Fe2IrPt in I4/mmm / r²SCAN / root-mean-square Fermi velocity: 4.72 10⁵ m/s
TlOH·H₂O in Pc / rev-vdW-DF2, at 0 K, by one route / spontaneous polarisation: 30.2 μC/cm²
β-Si₃N₄, P63/m starting geometry / PBE (remark: doubtful: it includes the strain energy of another functional's geometry) / formation energy: -1.09 eV/atom [expt.: formation enthalpy -828 kJ/mol (powder, 298.15 K, fluorine combustion calorimetry)]
GaBAsSb in R3m, +0.8% isotropic strain within the (0001) plane / PBEsol / bulk modulus: 78 GPa
InHfS₃Cl in Pmma / r2SCAN+rVV10 / density: 5.04 g/cm³ / energy above competing phases: 87 meV/atom / cohesive energy: 4.68 eV/atom
NaCl-type KI / HSE06 / computed least direct gap: 5.03 eV / computed band gap with spin-orbit coupling: 4.69 eV [expt.: band gap 6.0 eV (rocksalt)]
Bi₂O₃ in Pnma / r²SCAN / computed band gap: 1.52 eV [expt.: Bi2O3 (tetragonal): band gap 2.78 eV]
AgZn₂ in I4/mcm / SevenNet-0 (machine-learned potential) / lowest optical phonon at the zone centre (negative if imaginary): -42.98 cm⁻¹
Co2HfSi2 in I4/mmm / rev-vdW-DF2 / volume: 13.2 Å³/atom
ZrGeO₄ in I4̄m2 / PBEsol / lowest optical phonon at the zone centre (negative if imaginary): 159.2 cm⁻¹
MgScIn5HfO12 in C2 / PBE / energy of mixing from MgSc6HfO12 and MgIn6HfO12 in the C2 structure: -2.897 meV/atom
Ra₂YBiO₆ in Fm3̄m / r²SCAN / volume: 16.4 Å³/atom